monoclinic PtPdTe$_{4}$ in C2/m, (010) face, film 8.1 angstroms in thickness / DFT (PBEsol) (remark: doubtful) / near-Fermi-level density of states (DOS, window half-width ≈ 0.2 eV) 0.544 states/eV per atom
trigonal CrFeSb$_{2}$ in P$\bar{3}$m1, (10$\bar{1}$0) face, film 10.2 angstroms in thickness / DFT (PBEsol) / near-Fermi-level density of states (DOS, window half-width ≈ 0.2 eV) 0.926 states/eV per atom / degree of spin polarisation around E$_{F}$ -12.29 % / maximum local spin moment 2.905 Bohr magnetons
tetragonal ordered Hf$_{0.75}$Zr$_{0.25}$N in P4/mmm / DFT (r2SCAN) / near-Fermi-level density of states (DOS, window half-width ≈ 0.2 eV) 0.286 states/eV per atom
fcc copper, (001) biaxial strain, ε = -0.75% / DFT (PBEsol) / near-Fermi-level density of states (DOS, window half-width ≈ 0.2 eV) 0.297 states/eV per atom / avg. Fermi velocity v$_{F}$ 10.88 10⁵ m/s / direction-averaged Drude plasma frequency 9.135 eV / Drude plasma frequency for light polarized in the basal plane 9.132 eV / Drude plasma energy ħω_p along the c axis 9.140 eV / ρ$_{0λ}$ averaged over transport directions 6.471 10⁻¹⁶ Ω m² [experimental value: unstrained Cu (Fm-3m): plasma energy 8.8 eV (Drude fit to optical data), plasma energy 8.76 eV (Drude fit to optical data)]
hcp osmium / DFT (PBEsol) / near-Fermi-level density of states (DOS, window half-width ≈ 0.2 eV) 0.588 states/eV per atom / direction-averaged Drude plasma frequency 8.576 eV / Drude plasma frequency for light polarized in the basal plane 8.083 eV / Drude plasma energy ħω_p along the c axis 9.487 eV / ρ$_{0λ}$ averaged over transport directions 5.511 10⁻¹⁶ Ω m² / in-plane ρλ product 6.386 10⁻¹⁶ Ω m²
cubic HfNi$_{2}$ in Fd$\bar{3}$m, lattice fixed to that of HfW$_{2}$ / DFT (PBEsol) (remark: doubtful) / near-Fermi-level density of states (DOS, window half-width ≈ 0.2 eV) 0.733 states/eV per atom
orthorhombic ordered Ga$_{0.5}$In$_{0.5}$Sb in C222 / PBE+rVV10L / near-Fermi-level density of states (DOS, window half-width ≈ 0.2 eV) 0.397 states/eV per atom / avg. Fermi velocity v$_{F}$ 10.57 10⁵ m/s
Ca2CuO3, (001) film, about 12 Å thick, with Mg for the outermost Ca / DFT (r2SCAN) (remark: doubtful) / near-Fermi-level density of states (DOS, window half-width ≈ 0.2 eV) 0.109 states/eV per atom
rock-salt ZrN in Fm-3m, -2.25% biaxial strain in the (001) plane, other dimensions held / DFT (r2SCAN) / near-Fermi-level density of states (DOS, window half-width ≈ 0.2 eV) 0.307 states/eV per atom / avg. Fermi velocity v$_{F}$ 10.76 10⁵ m/s / direction-averaged Drude plasma frequency 9.253 eV / Drude plasma frequency for light polarized in the basal plane 9.332 eV / Drude plasma energy ħω_p along the c axis 9.093 eV / ρ$_{0λ}$ averaged over transport directions 6.444 10⁻¹⁶ Ω m² [experimental value: ZrN (Fm-3m): plasma energy 8.07 eV (at room temperature, by spectroscopic ellipsometry, on an epitaxial film), plasma energy 8.08 eV (film, Drude-Lorentz fit to a published dielectric function), plasma energy 8.07 eV (film, 295 K, Drude-Lorentz fit to published optical spectra)]
Cr3Si-type V$_{3}$Ge / LAK / near-Fermi-level density of states (DOS, window half-width ≈ 0.2 eV) 1.209 states/eV per atom
hexagonal molybdenum phosphide in P$\bar{6}$m2 / DFT (PBE) / near-Fermi-level density of states (DOS, window half-width ≈ 0.2 eV) 0.406 states/eV per atom / avg. Fermi velocity v$_{F}$ 6.020 10⁵ m/s / direction-averaged Drude plasma frequency 5.389 eV / Drude plasma frequency for light polarized in the basal plane 5.090 eV / Drude plasma energy ħω_p along the c axis 5.941 eV / ρ$_{0λ}$ averaged over transport directions 11.21 10⁻¹⁶ Ω m²
orthorhombic MnFe$_{2}$ in Cmmm / DFT (LDA) / near-Fermi-level density of states (DOS, window half-width ≈ 0.2 eV) 1.330 states/eV per atom / degree of spin polarisation around E$_{F}$ 45.09 % / maximum local spin moment 2.159 Bohr magnetons
Al$_{2}$GeI$_{2}$, ultrathin sheet / PBE+D3(BJ) / near-Fermi-level density of states (DOS, window half-width ≈ 0.2 eV) 0.212 states/eV per atom
trigonal TiAl$_{2}$ in P$\bar{3}$m1 / RPBE / near-Fermi-level density of states (DOS, window half-width ≈ 0.2 eV) 0.970 states/eV per atom / avg. Fermi velocity v$_{F}$ 3.764 10⁵ m/s
L21 TiAu$_{2}$In / WC / near-Fermi-level density of states (DOS, window half-width ≈ 0.2 eV) 0.585 states/eV per atom / avg. Fermi velocity v$_{F}$ 3.969 10⁵ m/s
hexagonal germanium in P6$_{3}$/mmc, (0001) face, film 7.4 angstroms in thickness / revPBE / near-Fermi-level density of states (DOS, window half-width ≈ 0.2 eV) 0.478 states/eV per atom